At the r²SCAN + spin-orbit coupling level, Ba₂PdHfO₆ (Fm-3m, No. 225) (remark: The undoped crystal's own electrons and holes change the coefficient by 10 μV/K or more up to 10¹⁸ per cm³ at 900 K, and the second set's often at heavier doping and lower temperature too. Those values hang on the gap, and on giving electrons and holes the same relaxation time. r2SCAN usually makes a gap too narrow. HSE06 gives these bands a gap of 2.85 eV) shows an intrinsic thermopower at 900 K with a scattering rate proportional to the density of states of -834 μV/K.
At the r2SCAN level, CuSn(PO₄)₂ (P2₁/m, No. 11) shows a formation enthalpy of -1.97 eV/atom.
According to r2SCAN, ZnSc₂GeO₆ (R3, No. 146) has a calculated derivative of the smallest direct gap with respect to ln V of -7.62 eV and a bulk modulus (K) of 143 GPa.
According to r2SCAN, strontium niobium oxynitride (Ima2, No. 46) has a NLO coefficient d_powder of 26.1 pm/V, a largest second-harmonic generation d coefficient for all-parallel polarisations of 40.4 pm/V and a Miller coefficient of 0.220 pm/V.
At the HSE06 level, BaSiH6 (R-3m) shows a calculated VBM–CBM gap of 2.73 eV.
According to r²SCAN + spin-orbit coupling, mobile electrons in Ca₂PtO₄ (Pbam, No. 55) has a thermopower S with 1e+18 carriers/cm³ at 600 K of -738 μV/K, a thermopower S with 1e+19 carriers/cm³ at 600 K of -540 μV/K, a thermopower S with 1e+20 carriers/cm³ at 600 K of -343 μV/K and a thermopower S with 1e+21 carriers/cm³ at 600 K of -155 μV/K.
According to r2SCAN, the point defect B_Si in hydrogenated amorphous silicon, with 10% H (mean over sites, Fermi level at the valence band's top, against α-rhombohedral B and Si) (remark: the same calculation in HSE06 failed its lab check in oxides; a learned potential made the glass) has a formation energy in charge state 0 of 0.83 eV and a formation energy in charge state -1 of 1.15 eV.
At the r²SCAN+rVV10 level, Tl2Rh2USe6 (C2/m) shows a principal EFG component Vzz at the Tl site of -13.5 ×10²¹ V/m², an electric field gradient asymmetry η at the thallium nucleus of 0.01, a principal EFG component Vzz at the Rh site of 0.46 ×10²¹ V/m² and an electric field gradient asymmetry η at the rhodium nucleus of 0.52.
At the r2SCAN level, HfTiAsP (P-3m1, No. 164) shows a G of 87.5 GPa, a Young modulus of 217 GPa, a Poisson coefficient of 0.24, a theoretical density of 7.88 g/cm³, a bulk modulus (K) of 138 GPa and an elastic anisotropy (universal index) of 0.58.
At the r2SCAN level, ScGeO (P4/nmm, No. 129) shows a density of electronic states at εF of 0.18 per eV per atom.
At the SCAN+rVV10 level, SrNiMnZn (R3m) shows a mean atomic volume of 21.0 A^3/atom.
At the PBEsol level, MoRuRhCo (Pmm2) shows a mean atomic volume of 13.0 A^3/atom.
At the r²SCAN+U level, Ba₆Y₂Fe₄O₁₅ (P2/c, No. 13) shows a K/μ of 2.05, a speed of longitudinal sound waves of 5.30 km/s, a transverse sound velocity of 2.88 km/s, a mean sound velocity vm of 3.21 km/s, a θD of 376 K and a minimum phonon thermal conductivity of 0.95 W/m·K.
At the r2SCAN level, scandium monosilicide (Pnma, No. 62) shows a phonon energy at 50% accumulation of the 77 K electrical resistivity of 23 meV.
At the r2SCAN level, Sr2BeUS5 (Cmc21) shows a formation enthalpy of -1.94 eV/atom.
At the r2SCAN level, PrPt₃B (P4mm, No. 99) shows a resistivity × MFP, worst axis of 31.5 ×10⁻¹⁶ Ω m².
According to r2SCAN, Ca₂In₄Sn₃ (C2/m, No. 12) has an optical absorption per unit volume of a small spherical particle in water between 400 and 700 nm of 9.9 μm²/μm³ and an optical absorption per unit volume of a small spherical particle in water between 700 and 1350 nm of 2.5 μm²/μm³.
At the r²SCAN+D3(BJ) level, orthorhombic indium(II) sulfide (Pnnm, No. 58) shows a calculated VBM–CBM gap of 1.51 eV. In experiments on it, the band gap is 1.9 eV (single crystal, 300 K, optical measurements).
At the r2SCAN level, Mn₅Co (Cmmm, No. 65) shows a compression modulus of 94 GPa.
According to r2SCAN, kurgantaite SrCaB₅O₉Cl·H₂O (remark: signs depend on the cell's orientation) has an EO coefficient r41 of -0.97 pm/V, an EO coefficient r31 of 0.96 pm/V, an EO coefficient r23 of 0.84 pm/V, an EO coefficient r21 of 0.63 pm/V, an EO coefficient r33 of -0.35 pm/V and an EO coefficient r53 of 0.32 pm/V.
According to HSE06, C₁₂H₈MnN₂Se₃Sn (P-1, No. 2) has a calculated minimum direct energy gap of 2.34 eV and a calculated Eg (with SOC) of 2.33 eV.
According to r2SCAN, FeRhPdCu (F-43m, No. 216) (remark: metallic, and in good metals electrons carry most of the heat) has a K/μ of 2.84, a speed of longitudinal sound waves of 5.32 km/s, a transverse sound velocity of 2.60 km/s, a mean sound velocity vm of 2.92 km/s, a θD of 368 K and a minimum phonon thermal conductivity of 1.0 W/m·K.
According to r2SCAN, CrMn₃Pt₁₂ (P4/mmm, No. 123) has an absolute local spin moment on Cr including SOC of 2.99 μ_B, an absolute local spin moment on Mn including SOC of 4.06 μ_B and a spin contribution to the total magnetic moment with SOC of 16.39 μB per formula unit.
According to r2SCAN, Nb₃RhIr₂ (P4/mmm, No. 123) has an elastic stiffness constant C11 of 429 GPa, an elastic stiffness constant C12 of 147 GPa, an elastic stiffness constant C13 of 192 GPa, an elastic stiffness constant C33 of 440 GPa, an elastic stiffness constant C44 of 123 GPa and an elastic stiffness constant C66 of 42.0 GPa.